MgAgInAl (Cm)
functional: MACE-MPA-0 (machine-learned potential)
heat of formation: 0.0 eV atom⁻¹

(H3O)2LiTiF6 (C2/m)
functional: r2SCAN+U+rVV10
heat of formation: -2.1 eV atom⁻¹

Hf4NiSn (P4/mcc)
functional: DFT-r2SCAN
heat of formation: -0.3 eV atom⁻¹

MgHfH4 (P6_3mc)
functional: DFT-r2SCAN
heat of formation: -0.4 eV atom⁻¹

Sn5C3Si2 (Imm2)
functional: DFT-PBEsol
heat of formation: 0.9 eV atom⁻¹

Sr4PSe2Cl (I4/mmm)
functional: r2SCAN+rVV10
heat of formation: -2.2 eV atom⁻¹

I4Cl (P1)
functional: r2SCAN+rVV10
heat of formation: -0.1 eV atom⁻¹

TiVRe10N6 (P3m1)
functional: DFT-r2SCAN
heat of formation: -0.4 eV atom⁻¹

AgGa11Sn (C2/m)
functional: DFT-r2SCAN
heat of formation: 0.2 eV atom⁻¹

VMn3Sn2C2 (P3m1)
functional: optPBE-vdW
heat of formation: -0.1 eV atom⁻¹

Co8Fe4AlSi3 (Pm-3m)
functional: SevenNet-0 (machine-learned potential)
heat of formation: -0.4 eV atom⁻¹

MoTeSe (Pnma)
functional: r2SCAN+rVV10
heat of formation: -0.5 eV atom⁻¹

Nb2Ti2CN3 (P2/m)
functional: DFT-r2SCAN
heat of formation: -1.3 eV atom⁻¹

Ba2LaS3 (P-3m1)
functional: DFT-HSE06
heat of formation: -2.3 eV atom⁻¹

Y12Co6Pd (Im-3)
functional: DFT-r2SCAN
heat of formation: -0.1 eV atom⁻¹

V2NbIr3 (P4/mmm)
functional: vdW-DF-C09
heat of formation: -0.5 eV atom⁻¹

LaAuSn (F-43m)
functional: OFR2
heat of formation: -0.9 eV atom⁻¹

Ca2MgAu2 (C2/m)
functional: DFT-r2SCAN
heat of formation: -0.7 eV atom⁻¹

YZn11 (Pm-3m)
functional: DFT-PBEsol
heat of formation: -0.2 eV atom⁻¹

cubic KTO
functional: B3LYP
heat of formation: -2.9 eV atom⁻¹
observed: formation enthalpy -1408 kJ/mol (perovskite, powder, calorimetry)

Ti6Ga2O (Fm-3m)
functional: DFT-r2SCAN
heat of formation: -1.0 eV atom⁻¹

Fe2Mo3O8 (P63mc)
functional: PBE0
heat of formation: -1.9 eV atom⁻¹

Na2FeOsO6 (P2_1/c)
functional: r2SCAN+U
heat of formation: -1.6 eV atom⁻¹

AlWO4 (Pmn21)
functional: r2SCAN+U
heat of formation: -2.5 eV atom⁻¹